First-principles data

fluorite-type LaH2 (Fm-3m) by LDA -> lowest optical phonon at the zone centre (negative if imaginary) 857.5 cm⁻¹
fluorite-type SrCl2 (Fm-3m), +3% biaxial strain in the (001) plane, other dimensions held by PBE+D3(BJ) -> lowest optical phonon at the zone centre (negative if imaginary) 117.2 cm⁻¹
MgSr₂BaGe₂O₈ (P3̄m1), with the lattice vectors of BaSr₂MgSi₂O₈ by PBE -> lowest optical phonon at the zone centre (negative if imaginary) -92.23 cm⁻¹
loellingite iron diarsenide, +3% [100] uniaxial strain by PBEsol -> lowest optical phonon at the zone centre (negative if imaginary) 121.7 cm⁻¹, mean lattice thermal conductivity at 300 K 31.27 W/(m K), mean lattice thermal conductivity at 300 K with a single isotope of each element 31.45 W/(m K)
InTlAsBr (Fmmm) by PET-OMat-S (machine-learned potential) -> lowest optical phonon at the zone centre (negative if imaginary) 13.19 cm⁻¹
TiNbAl2 (I4/mmm) by PBEsol -> lowest optical phonon at the zone centre (negative if imaginary) 161.8 cm⁻¹, resistivity from phonons at 300 K (in the basal plane) 25.17 μΩ cm, resistivity from phonons at 300 K (along c) 23.99 μΩ cm, electron-phonon coupling constant λ 0.554, electrons' mean free path at 300 K 5.266 nm
Al₃N₂P (P3m1) by r2SCAN -> lowest optical phonon at the zone centre (negative if imaginary) 128.6 cm⁻¹
w-aluminum nitride by revTPSS -> lowest optical phonon at the zone centre (negative if imaginary) 234.6 cm⁻¹
α-rhombohedral boron, under an applied pressure of 2.5 GPa by PBEsol -> lowest optical phonon at the zone centre (negative if imaginary) 488.5 cm⁻¹, mean lattice thermal conductivity at 300 K 118.5 W/(m K), lattice thermal conductivity across the c axis at 300 K 91.15 W/(m K), lattice thermal conductivity along the c axis at 300 K 173.1 W/(m K), mean lattice thermal conductivity at 300 K with a single isotope of each element 138.5 W/(m K) [experiment: B (phase not stated) at ambient pressure: thermal conductivity = 27.7 W/(m K) (300 K), thermal conductivity = 28.6 W/(m K) (polycrystal, 293 K); B (β-rhombohedral, R-3m) at ambient pressure: thermal conductivity = 0.276 W/(cm K) (polycrystal, 300 K, recommended value, high purity)]
TaTiCN (P3m1) by PBEsol -> lowest optical phonon at the zone centre (negative if imaginary) 207.4 cm⁻¹, resistivity from phonons at 300 K (in the basal plane) 31.00 μΩ cm, resistivity from phonons at 300 K (along c) 14.64 μΩ cm, electron-phonon coupling constant λ 0.397, electrons' mean free path at 300 K 7.905 nm
rock salt strontium sulfide (Fm3̄m), +1.2% [111] uniaxial strain by PBEsol -> lowest optical phonon at the zone centre (negative if imaginary) 182.6 cm⁻¹, mean lattice thermal conductivity at 300 K 11.94 W/(m K), lattice thermal conductivity across the c axis at 300 K 12.01 W/(m K), lattice thermal conductivity along the c axis at 300 K 11.81 W/(m K), mean lattice thermal conductivity at 300 K with a single isotope of each element 12.04 W/(m K)
rock-salt NbC (Fm-3m), -1.2% uniaxial strain along [110] by PBEsol -> lowest optical phonon at the zone centre (negative if imaginary) 536.8 cm⁻¹, electron-phonon coupling constant λ 0.788, electrons' mean free path at 300 K 4.217 nm [experiment: unstrained NbC (Fm-3m): electron–phonon coupling constant = 0.72]
AlCoCuTi (P4mm) by PBEsol -> lowest optical phonon at the zone centre (negative if imaginary) 149.3 cm⁻¹
magnesium germanium nitride (MgGeN₂) (P3m1), -1.5% [0001] uniaxial strain by MACE-MPA-0 (machine-learned potential) -> lowest optical phonon at the zone centre (negative if imaginary) 154.2 cm⁻¹
InAg (P3̄m1) by PBEsol -> lowest optical phonon at the zone centre (negative if imaginary) 36.69 cm⁻¹
LiBi (P4/mmm) by PBEsol -> lowest optical phonon at the zone centre (negative if imaginary) 172.4 cm⁻¹
SnAg₂Au (P3m1) by PBEsol -> lowest optical phonon at the zone centre (negative if imaginary) 39.31 cm⁻¹
GeSi₅ (Imm2) by revPBE -> lowest optical phonon at the zone centre (negative if imaginary) 119.0 cm⁻¹
VW₂N₃ (P6̄m2) by r2SCAN -> lowest optical phonon at the zone centre (negative if imaginary) 105.2 cm⁻¹, resistivity from phonons at 300 K (along c) 23.06 μΩ cm, electron-phonon coupling constant λ 0.845, electrons' mean free path at 300 K 3.298 nm
Nb₂TiC₃ (P3̄m1) by PBEsol -> lowest optical phonon at the zone centre (negative if imaginary) 136.6 cm⁻¹
AlMoWTi (F4̄3m) by PBE -> lowest optical phonon at the zone centre (negative if imaginary) 129.5 cm⁻¹
Al₂TeSe (R3m) by LDA -> lowest optical phonon at the zone centre (negative if imaginary) 55.63 cm⁻¹
AlInP₂ (P4̄m2), -3.6% [100] uniaxial strain by PBEsol -> lowest optical phonon at the zone centre (negative if imaginary) 92.83 cm⁻¹, mean lattice thermal conductivity at 300 K 33.16 W/(m K), lattice thermal conductivity across the c axis at 300 K 35.53 W/(m K), lattice thermal conductivity along the c axis at 300 K 28.41 W/(m K), mean lattice thermal conductivity at 300 K with a single isotope of each element 33.24 W/(m K)
GaIn₂As₂Sb (I4̄m2) by PBEsol -> lowest optical phonon at the zone centre (negative if imaginary) 37.21 cm⁻¹
hieratite (potassium hexafluorosilicate), under an applied pressure of 12 GPa by PBEsol -> lowest optical phonon at the zone centre (negative if imaginary) 155.4 cm⁻¹, mean lattice thermal conductivity at 300 K 5.400 W/(m K), mean lattice thermal conductivity at 300 K with a single isotope of each element 5.421 W/(m K)
CsSnAs (P63mc) by LDA -> lowest optical phonon at the zone centre (negative if imaginary) 37.13 cm⁻¹
SnPdAu₂ (P6̄m2) by r2SCAN -> lowest optical phonon at the zone centre (negative if imaginary) 81.99 cm⁻¹
In₂CuCo (Fm3̄m) by PBEsol -> lowest optical phonon at the zone centre (negative if imaginary) 107.1 cm⁻¹
Mo₂AsSb (P6̄m2) by r2SCAN -> lowest optical phonon at the zone centre (negative if imaginary) 155.3 cm⁻¹, resistivity from phonons at 300 K (in the basal plane) 22.93 μΩ cm, resistivity from phonons at 300 K (along c) 17.65 μΩ cm, electron-phonon coupling constant λ 0.337, electrons' mean free path at 300 K 6.591 nm
rhombohedral lanthanum aluminate (R3̄c) by PBEsol -> lowest optical phonon at the zone centre (negative if imaginary) 25.85 cm⁻¹, mean lattice thermal conductivity at 300 K 7.831 W/(m K), lattice thermal conductivity across the c axis at 300 K 7.143 W/(m K), lattice thermal conductivity along the c axis at 300 K 9.208 W/(m K), mean lattice thermal conductivity at 300 K with a single isotope of each element 7.838 W/(m K) [experiment: thermal conductivity = 9 W/(m K) (295 K), thermal conductivity = 11.5 W/(m K) (295 K, dc heated bar)]
OsO2 (P42/mnm), at 2.5 GPa by PBE -> lowest optical phonon at the zone centre (negative if imaginary) 152.2 cm⁻¹
zinc blende ZnS, ε_biax = -1.2% in the (001) plane by Stillinger-Weber (force field) -> lowest optical phonon at the zone centre (negative if imaginary) 475.0 cm⁻¹